Computed values

Ti5TaFe6 (Immm) by DFT-PBEsol → average volume per atom 12.6 Å³ per atom
V₃Cr (Fm3̄m, #225) by DFT (r2SCAN) → average volume per atom 12.7 Å³ per atom
SrNiCuSi (P3̄m1, #164) by DFT (r2SCAN) → average volume per atom 18.9 Å³ per atom
La₂Ru₂SiGe (Imma, #74) by hybrid DFT (HSE06) → average volume per atom 21.8 Å³ per atom
silver aluminum sulfide (AgAlS₂) (Pna2₁, #33), at 2 GPa by r2SCAN+D4 → average volume per atom 20.5 Å³ per atom; vs measured: AgAlS2 (P3m1) at ambient pressure: volume 18.14 Å³/atom (diffraction)
Hg3ZrTe2Br6 (C2/m) by r2SCAN+rVV10 → average volume per atom 32.5 Å³ per atom
HZO (HfZrO₄) (Cmmm, #65), at 6 GPa by PET-OMAD-S (machine-learned potential) → average volume per atom 12.2 Å³ per atom
SrCdBiF (P4/nmm, #129), +2% uniaxial strain along [110] by DFT (r2SCAN) → average volume per atom 24.7 Å³ per atom
La₅Al₅ThZr₄O₂₅ (P1̄, #2), no spin by DFT (r2SCAN) → average volume per atom 11.6 Å³ per atom
Mg₄AlSn (P4/mmm, #123) by DFT (r2SCAN) → average volume per atom 25.0 Å³ per atom
MnNiV₂O₇ (C2, #5) by hybrid DFT (HSE06) (remark: not the ground state; doubtful: it relaxed to a cell whose proportions differ from the given one's by over 8%) → average volume per atom 12.4 Å³ per atom
CuB2O4 (I-42d) by DFT (r2SCAN) → average volume per atom 8.8 Å³ per atom; vs measured: volume 8.82 Å³/atom (diffraction)
RhAl₅ (I4/mcm, #140) by DFT (r2SCAN) → average volume per atom 16.4 Å³ per atom
gadolinium cuprate (Gd₂CuO₄) (I4/mmm, #139) by r2SCAN+U+rVV10 → average volume per atom 12.7 Å³ per atom; vs measured: volume 12.75 Å³/atom (diffraction)
Gd₇InMo₁₂O₄₈ (Cm, #8) by DFT (r2SCAN) → average volume per atom 17.1 Å³ per atom
AlIn₃N₄ (Amm2, #38) by N12 → average volume per atom 14.5 Å³ per atom